F1 H1 Mg1 O1 [#31] by r2SCAN => formation energy -2.61 eV/atom
antifluorite Mg2Pb, (110) surface plane, slab thickness = 19.6 Å by PBE (remark: doubtful) => work function 3.65 eV
Na4Li6Cr5F24 [Fddd] by r2SCAN+U (remark: the magnetic order is undecided) => largest atomic moment 3.32 μB, magnetisation 0.41 T
Li2Rh2PdZn [P-6m2] by r2SCAN => magnetic moment 0.00 μB/atom
Cl6 Li2 V1 [#162] by r2SCAN => largest atomic moment 1.10 μB, magnetisation 0.07 T, lead of parallel spins over the best other order 14 meV per magnetic atom
Pd1 Tl1 [#47], NM calculation by r2SCAN => density 11.85 g/cm³, states at Fermi level 0.43 per eV per atom
SrZnSn [P63/mmc] by r2SCAN+rVV10 => formation energy -0.63 eV/atom
P8O17 [Pm] by r2SCAN => volume 13.3 Å³/atom
ordered In0.5Al0.5N [#166] by HSE06 => calculated smallest direct gap 3.583 eV [observed: In0.5Al0.5N (alloy, wurtzite, P63mc): optical gap = 2.56 eV (film, sputtered on sapphire, degenerate n-type 10^20-10^21 cm-3, Burstein-Moss shifted)]
Cs2 K1 Mn1 O4 [#11] by r2SCAN => magnetic moment 0.00 μB/atom
HgZn(CN)2I [Cm] by r2SCAN+rVV10 => calculated band gap 3.06 eV
Ir3 Pa1 [#221] by r2SCAN => volume 16.8 Å³/atom [observed: volume = 16.57 Å³/atom (diffraction)]
O11 P2 Si2 Zn2 [#1] by a learned potential, on a structure that the potential relaxed and DFT didn't => volume by a learned potential, on a structure that it relaxed and DFT didn't 14.44 Å³ per atom, formation energy by a learned potential, on a structure that it relaxed and DFT didn't -2.618 eV per atom, energy above rivals by a learned potential, on a structure that it relaxed and DFT didn't 31 meV per atom
K1 Mg1 Sb1 [#129] by PBE => volume 32.6 Å³/atom [observed: volume = 31.65 Å³/atom (diffraction)]
Ge3 Nb1 O9 Rb1 [#188] by r2SCAN+rVV10 => density 4.11 g/cm³, energy above competing phases 36 meV/atom, cohesive energy 5.43 eV/atom
matlockite-type SrFI by PBEsol => electron effective mass 0.38 m_e
Bi1 Hg1 Mg1 [#129] by SevenNet-0 (machine-learned potential) (remark: without LO-TO splitting) => highest zone-center phonon 190 cm-1
Lu1 Mo2 O8 Tl1 [#164] by r2SCAN => magnetic moment 0.00 μB/atom
Li2BaSnSe4 [I-42m], temperature: 300 by Boltzmann equation in r2SCAN => mean lattice thermal conductivity in r2SCAN at 300 K 1.94 W/(m K), lattice thermal conductivity in its worst direction at 300 K by the Boltzmann equation in r2SCAN 1.61 W/(m K), ratio of the best direction's lattice thermal conductivity to the worst's at 300 K by the Boltzmann equation in r2SCAN 1.31, mean width of the phonons, as a share of their frequency, at 300 K by the Boltzmann equation in r2SCAN 2.8 %, share of the lattice thermal conductivity that is tunnelling between modes at 300 K by the Boltzmann equation in r2SCAN 5 %
3C-Ag by PBEsol => highest zone-centre vibration of the computed cell 176.5 cm⁻¹, density of states within about 0.4 eV of the Fermi level 0.278 states/eV per atom
VCr2P3 [P63/mmc] by r2SCAN => shear modulus 94 GPa, Young's modulus 221 GPa
fluorite-type SrCl2 [#225] by PBEsol => lattice constant a 6.914 Å, density 3.186 g/cm³, mean distance to the nearest neighbour 2.994 Å [observed: a = 6.99 Å (CaF2 type), density = 3.094 g/cm³]
La1 Li1 [#123] by PBE => bulk modulus 23 GPa
F1 O2 Ta1 [#152] by r2SCAN, of the electrons alone, at long wavelengths => refractive index 1.928, birefringence 0.070
beta-InSe, 2D form, 3-layer-thick film by PET-MAD-S 1.6+D3(BJ) (machine-learned potential) => cleavage energy 0.30 J/m2
Cl2 F2 K1 Sc1 [#123] by GW (G0W0@r2SCAN) => calculated band gap 8.55 eV
Lu7Te [Cmcm] by r2SCAN+rVV10 => calculated band gap 0.00 eV
Ti2VFe3C [I41/amd] by r2SCAN => formation energy -0.34 eV/atom
Cs4MgP2 [R-3m] by HSE06 => calculated least direct gap 1.50 eV
Mn1 O5 Sc1 Ta1 [#36] by PBE => density 5.63 g/cm³, energy above competing phases 35 meV/atom, cohesive energy 6.68 eV/atom
F7 Hf1 Sc1 [#65], element: F, temperature: 800, vacancies: 0 by PET-MAD corrected by r2SCAN, by classical dynamics => log ionic conductivity of F (or its upper limit) at 800 K in the perfect crystal -1.37 log₁₀ of S/cm
B4 Th1 Zr1 [#191] by PBEsol => formation energy -0.78 eV/atom